First-principles data

compound & symmetry & system & functional & remark & result & experimental value \\
\hline
ErNi₂ScO₅ & P1̄ & - & r2SCAN+U & - & E_form -2.74 eV atom⁻¹ & - \\
HfGe₂/InP (001) Schottky contact & - & - & r2SCAN with HSE06 band edges & this method failed a lab check: a barrier's change between two contacts on one III–V crystal; this method failed a lab check: a barrier's change between two nitrides or other such compounds on Si or Ge & n-type SBH 0.432 eV; p-type SBH 0.904 eV & - \\
La3Si2O7Cl3 & P21 & - & r²SCAN & - & maximum thickness-shear electromechanical coupling coefficient k² 2.3 %; maximum e_31,f of a clamped film 0.30 C m⁻²; maximum thin-film energy harvesting figure of merit 0.74 GPa & - \\
K₂Zn₂AsP & P6̄m2 & - & r2SCAN+rVV10 & - & E_form -0.58 eV atom⁻¹ & - \\
C6H8Ag2N4O6S & P-1 & (11-1) surface, ending in H (out of AgCHO) over HO (out of HO2), half a plane of H, CNO, half a plane of H, O (out of HO2), AgH, CH2N2SO, C, AgCO (out of AgCHO) and H, from the bulk band edges & r2SCAN+rVV10 & - & surface ionization potential 5.64 eV & - \\
Y₃Co₈Al & R3m & - & r2SCAN + spin-orbit coupling & - & magnetic anisotropy energy density 0.66 MJ/m³; MAE 0.091 meV per magnetic atom; μ₀H_K 2.4 T; κ (magnetic hardness) 1.30; theoretical maximum energy product 98 kJ/m³; spin magnetisation 0.70 T & - \\
Y2Be2SiO7 & P-421m & at 600 K & r²SCAN & - & κ_L along a 4.2 W/mK; lattice thermal conductivity along [010] 4.2 W/mK; κ_lat (c axis) 3.8 W/mK & - \\
Mn₃Ni₃Sn₂ & R3m & - & r²SCAN & - & elastic shear modulus 38.0 GPa; Young's modulus 104 GPa; Poisson's ratio σ 0.36; mass density 8.44 g cm⁻³; bulk modulus 127 GPa; Ranganathan–Ostoja-Starzewski anisotropy index 6.3 & - \\
Ti₃MoSi₂Ge₂ & Pmm2 & - & SCAN+rVV10 & - & E_form -0.41 eV atom⁻¹ & - \\
BaCaZnP2 & Cmc21 & - & r2SCAN+rVV10 & - & one-dimensional rms displacement of Ba atoms at 298 K 0.104 Å; one-dimensional rms displacement of Ca atoms at 298 K 0.093 Å; one-dimensional rms displacement of Zn atoms at 298 K 0.102 Å; one-dimensional rms displacement of P atoms at 298 K 0.090 Å & - \\
Na₅Ba₄SrMg₅Ga₅Se₂₀ & P1 & - & r²SCAN & - & average volume per atom 27.6 Å³ per atom & - \\
ZnCd4SeSTe3 & Cm & - & Stillinger-Weber (force field) & - & bulk elastic modulus 51 GPa & - \\
Ir(001) on Na2O(110) (antifluorite structure) & - & - & r2SCAN+rVV10 & this method failed a lab check: a work of adhesion's change between two substrates & work of interfacial separation per unit area 1.81 J m-2; metal–substrate work of adhesion W_a (not exceeding 2σ_metal) 1.81 J m-2; Young's contact angle 119 deg & - \\
NiPd₃Si₄ & P2₁/m & paired Ni-on-Pd and Pd-on-Ni antisites, charge: 0 & r²SCAN & - & formation energy of a pair of neighbouring anti-site defects 0.02 eV & - \\
Mo(S₂O₅)(SO₄) & Cc & - & r2SCAN+U shifted to the HSE06 gap & - & 589 nm refractive index for polarization 4° off the c-axis 1.85; index of refraction for b-polarized light (589 nm) 1.86; 589 nm index of refraction with vibration direction approximately normal to (100) 2.10 & - \\
IrPt₂Cu & R3̄m & - & HSE06 & - & calculated bandgap energy 0.00 eV & - \\
Pt₄Ni & I4/mmm & - & LDA & doubtful & near-E_F spin polarization -6.01 % & - \\
Fm-3m BaTe(100) on Cmc21 Bi2SiO5(100) & - & - & r2SCAN+rVV10 with HSE06 band edges & - & valence band offset E_v(BaTe) − E_v(Bi₂SiO₅) 2.45 eV; conduction band offset E_c(BaTe) − E_c(Bi₂SiO₅) 0.753 eV & - \\
K₂HAsO₄·6H₂O & Cc & - & r²SCAN & - & As-site V_zz 9.39 ×10²¹ V/m²; η of the EFG at As 0.28; magnitude of e²qQ/h at the As site 70.6 MHz; highest nuclear quadrupole resonance frequency of arsenic 35.8 MHz & - \\
Tl₂Al₃P₃S₃ & Pmm2 & - & PET-OMat-S (machine-learned potential) & - & average volume per atom 24.6 Å³ per atom & - \\
Mg2AgAlSe4 & I-42m & +2.4% biaxial strain in the (001) plane & PBEsol & - & average volume per atom 25.3 Å³ per atom & - \\
Pd₃Te₂Se₆ & R3̄ & - & r²SCAN & - & n(Pd 4d) per atom summed over filled states 9.0; palladium 4d band centre (filled states only, Fermi level at zero) -3.66 eV; n(Te 5s) per atom summed over filled states 1.8; tellurium 5s band centre (filled states only, Fermi level at zero) -12.25 eV; n(Te 5p) per atom summed over filled states 3.9; tellurium 5p band centre (filled states only, Fermi level at zero) -4.23 eV & - \\
Ba2CuMn2F14 & C2/c & - & r2SCAN+U & - & mean Bader charge on barium atoms 1.78 e; mean Bader charge on copper atoms 1.45 e; mean Bader charge on manganese atoms 2.26 e; mean Bader charge on fluorine atoms -0.68 e & - \\
BiMgO₃ & Pnma & - & r²SCAN & - & ε_1 at 633 nm 6.6; imaginary part of the dielectric function at 633 nm 1.9 & - \\
Sc3Rh2Sn & P4/mmm & - & r²SCAN & - & width of the energy range where the principal components of Re ε differ in sign 0.00 eV; avg. Im ε_inter for λ from 800 to 2500 nm 41 & - \\
Sc₃B & Pmmm & - & r²SCAN & the magnetic order is undecided & maximum on-site magnetic moment 0.67 Bohr magnetons; magnetization 0.06 T; absolute DOS spin polarization at E_F 19 %; min(E_non-FM) − E_FM -3 meV per magnetic atom & - \\
HfZrSe₂Te₂ & P2/m & - & r2SCAN+D3(BJ) & - & E_form -1.28 eV atom⁻¹ & - \\
Cs2Pb2SeS2 & C2/m & - & r2SCAN+rVV10 & - & first-neighbor distance r(Pb–S) 2.70 Å; first-neighbor distance r(Pb–Se) 2.75 Å; first-neighbor distance r(Cs–S) 3.50 Å & - \\
cubic spinel zinc gallate & - & -1.5% uniaxial strain along [111], other dimensions held & r2SCAN+D3(BJ)-ATM & - & lowest zone-center optical phonon frequency (negative if imaginary) 132.5 1/cm; average high-frequency dielectric constant 3.808; static refractive index n(0) averaged over directions 1.952; linear birefringence (e-ray index minus o-ray index) -0.011 & unstrained ZnGa2O4 (Fd-3m): electronic permittivity = 3.78 (single crystal, infrared ellipsometry); unstrained ZnGa2O4 (spinel, Fd-3m): refractive index = 1.948 (single crystal, at 600 nm, ellipsometry) \\
Ti₂NbRu₆Al₃ & P3̄m1 & neutral Nb antisite on the Ru site (next to 4 Al, 3 Nb and 1 Ti), 36-atom cell & HSE06 & - & DOS within ~0.4 eV of E_F 0.383 states/eV per atom & - \\
BaCu₄Zn₉ & I4/mcm & - & r²SCAN & - & first-neighbor distance r(Cu–Zn) 2.50 Å; first-neighbor distance r(Ba–Zn) 3.47 Å & - \\
NaCdCrCl₆ & P3̄1c & - & r2SCAN+U+rVV10 & - & effective mass of electrons 17.00 m_0 & - \\